First-principles data

Q: What does MACE-MPA-0 (machine-learned potential) give for the lead telluride PbTe₃ (space group P4/nmm, #129)?
A: The elastic constant C44 is 5.23 GPa, the Poisson's ratio (Hill average) is 0.360, the longitudinal speed of sound in a polycrystal is 2.728 km/s, the transverse speed of sound in a polycrystal is 1.275 km/s and the elastic Debye temperature is 132.0 K.

Task: estimate the r2SCAN shifted to the HSE06 gap + SOC result for K2TlCdCl5 (space group Immm).
Answer: refractive index at long wavelengths 1.73, electronic permittivity 3.00, refractive index at 589 nm 1.77, birefringence at long wavelengths 0.029, birefringence at 589 nm 0.034 and Abbe number 31

Task: estimate the DFT-r2SCAN result for Sc4TiO8 (space group C2/m) (-0.75% biaxial strain in the (010) plane).
Answer: longest distance from O to its first shell of neighbours 2.378 Å and strain normal to the (010) plane 0.374 %

Task: estimate the DFT-r2SCAN result for La3Mg7Al4 (space group C2/m).
Answer: states at the Fermi level 0.37 per eV per atom

Q: What does DFT-HSE06 give for the point defect La_Ca in spurrite (Ca₅Si₂O₈(CO₃)) (on the 4e position, fractional coordinates 0.04, 0.06, 0.26)?
A: The transition level above valence band (+1/-1) is 4.96 eV and the transition level below conduction band (+1/-1) is 1.44 eV.

Q: What does HSE06 + SOC give for hole transport in magnesium mercury cadmium selenide Mg₂HgCdSe₄ (space group I4̄2m, #121)?
A: The highest power factor over relaxation time (300 K) is 8.2 ×10¹⁰ W/(m K² s), the highest power factor over relaxation time (600 K) is 28 ×10¹⁰ W/(m K² s) and the highest power factor over relaxation time (900 K) is 48 ×10¹⁰ W/(m K² s).

Q: What does RPBE give for the cobalt titanium silicide Co₂TiSi (space group Fm3̄m, #225)?
A: The lattice constant a is 5.793 Å.
In experiments on it, a = 5.744 Å (powder XRD).

Q: What does DFT-r2SCAN give for the copper scandium sulfide CuScS₂ (space group P2/m, #10)?
A: The static dielectric constant is 18.4.

Q: What does BEEF-vdW give for intermetallic Fe₄Co₆MnPd₅ (space group P1̄, #2)?
A: The density of states within about 0.4 eV of the Fermi level is 1.005 states/eV per atom, the spin polarisation near the Fermi level is -62.99 % and the largest spin moment on one atom is 3.420 μB.

Task: estimate the r2SCAN+rVV10 shifted to the HSE06 gap result for Y₂GeAt₂ (space group R3̄m, #166).
Answer: refractive index at 589 nm (across c) 2.60 and refractive index at 589 nm (along c) 3.40

Task: estimate the r2SCAN+rVV10 result for Sb2N2S3F12 (space group C2).
Answer: magnetic moment 0.00 μB per atom

Task: estimate the DFT-r2SCAN result for intermetallic ScRuPtZn (space group Pmmm, #47).
Answer: computed band gap with spin-orbit coupling 0.00 eV